compound; symmetry; system; theory; remark; result; experimental value
SnIrS; P2₁/c; (100) face, top layer S, then Ir; r²SCAN; -; γ_surf 0.68 J/m^2; -
SrPb₄Se₄S; Immm; -1% biaxial strain in the (100) plane; r²SCAN; -; electron effective mass m* 0.31 mₑ; -
NiSnF₆; R3̄; -; SevenNet-l3i5 (machine-learned potential); -; atomic volume 14.1 Å3/atom; volume 13.18 Å³/atom (diffraction)
CsNa₂P; Pmmn; -; the Bethe-Salpeter equation for an X-ray absorption spectrum (on r²SCAN's bands); -; BSE absorption cross-section at the first P K-edge peak 0.22 Mb; -
Sc2AsSb; P63/mmc; Te substituting for Sb, 1 in 8; r²SCAN+D3(BJ)+SOC; doubtful: it includes the strain energy of another functional's geometry; substitutional energy -0.96 eV; -
a-(B₂O₃)₀.₂₈₇(SiO₂)₀.₅₂₉(P₂O₅)₀.₁₈₄; -; -; r²SCAN+rVV10; a learned potential made the glass; "mass density 2.255 g/cm^3; modulus of elasticity 48.836 GPa; avg. CN of cations 3.709; mean bond length 1.517 Å; formation energy E_f -2.594 eV atom⁻¹"; -
Au₂ZrOSe₄; P1; -; r²SCAN+rVV10; -; atomic volume 24.0 Å3/atom; -
Pm-3n W(111) on P-3m1 HfS2(0001); -; -; r²SCAN+rVV10 with HSE06 band edges; this method failed a lab check: a barrier's change between two metals on one substrate; "Schottky barrier to the conduction band 0.296 eV; Schottky barrier to the valence band 1.55 eV"; -